{"compound": "GaAl3SbAs3", "space_group": "R3m", "system": "-2.4% uniaxial strain along [1-100]", "method": "GFN1-xTB (tight binding)", "strain-induced change in total energy [meV per atom]": 1.120, "stress along the uniaxial loading direction (positive for tension) [GPa]": -1.300}
{"compound": "I4/mmm Hf3Te2(001) on Fm-3m HfC(100)", "method": "r2SCAN+rVV10", "work of separation per unit area [J m⁻²]": 0.540, "shortest interfacial contact distance [angstrom]": 3.40, "interfacial contact potential [eV]": 0.0601}
{"compound": "MgHfZr2C", "space_group": "P4/mmm", "method": "r2SCAN", "atomic volume [Å^3/atom]": 19.1}
{"compound": "Cu3AsTe4(102) slab", "space_group": "I-42m", "method": "r2SCAN+rVV10", "surface energy γ [J m⁻²]": 0.44}
{"compound": "SrZnGe3", "space_group": "I4mm", "method": "r2SCAN", "atomic volume [Å^3/atom]": 21.4}
{"compound": "ZrCoGe", "space_group": "P4/nmm", "method": "r2SCAN with spin–orbit coupling", "μ_orb of Zr (spins ∥ c) [Bohr magnetons]": -0.003, "μ_orb of Co (spins ∥ c) [Bohr magnetons]": 0.043, "orbital contribution to the Co magnetic moment with spins oriented along the a axis [Bohr magnetons]": 0.038}
{"compound": "SrLa3NiCoO8", "space_group": "Pm", "method": "r2SCAN+U shifted to the HSE06 gap", "long-wavelength limit of the optical refractive index n_∞": 2.27, "ε_inf": 5.15, "refractive index n (λ = 589 nm)": 2.58, "zero-frequency electronic birefringence Δn(0)": 0.235, "Δn at 589 nm": 0.637, "direct-transition absorption onset at α = 1 × 10⁴ cm⁻¹ [eV]": 2.27}
{"compound": "W3MoCr2", "space_group": "P4/mmm", "system": "(101) surface, 11.6 Å film", "method": "r2SCAN", "work function [eV]": 4.17}
{"compound": "SmPt4In", "space_group": "F-43m", "method": "r2SCAN", "DOS(E_F) [per eV per atom]": 0.56}
{"compound": "CaAu4Ga2", "space_group": "I4/mmm", "method": "r2SCAN", "DOS(E_F) [per eV per atom]": 0.30}
{"compound": "Ba3PtS2", "space_group": "Immm", "method": "r2SCAN+rVV10", "ratio of bulk to shear moduli (K/G)": 1.83, "compressional wave velocity [km s⁻¹]": 3.68, "transverse elastic wave velocity v_t [km s⁻¹]": 2.07, "Debye velocity [km s⁻¹]": 2.30, "Θ_D [K]": 215, "amorphous limit of the lattice thermal conductivity [W/mK]": 0.43}
{"compound": "boron nitride", "space_group": "Fmm2", "method": "HSE06", "theoretical min. direct gap [eV]": 5.92, "bandgap calculated with spin–orbit coupling (SOC) [eV]": 4.68, "lab value": "BN (hexagonal (layered), P63/mmc): smallest direct gap 6.42 eV (film, 300 K, photocurrent excitation spectroscopy); BN (phase not stated): band gap 6.0 eV"}
{"compound": "Ca3Cu7MgZn", "space_group": "R-3m", "system": "R-3m order with 100% unlike pairs", "method": "PET-OMat-S (machine-learned potential)", "isotropic shear modulus μ (Hill approximation) [GPa]": 24.38, "Hill Young's modulus E_H [GPa]": 64.84, "ω_max(Γ) of the simulation cell [cm⁻¹]": 302.3, "energy relative to the R3m ordering [meV per atom]": 0.381, "ν (Hill average)": 0.330, "polycrystalline longitudinal elastic wave velocity v_l [km s⁻¹]": 4.281}
{"compound": "MgAl4O7", "space_group": "C2/c", "method": "r2SCAN", "Δa/a (%) per 1% ΔV/V": 0.39, "axial strain ε_b (%) at a volume strain of 1%": 0.30, "percentage change in lattice constant c for a volume change of 1%": 0.30}
{"compound": "NaBa3RuO6", "space_group": "R-3c", "method": "HSE06", "theoretical VBM–CBM gap [eV]": 2.93}
{"compound": "Sc3ZrTc8", "space_group": "P3m1", "method": "r2SCAN", "G-modulus [GPa]": 31, "modulus of elasticity [GPa]": 90}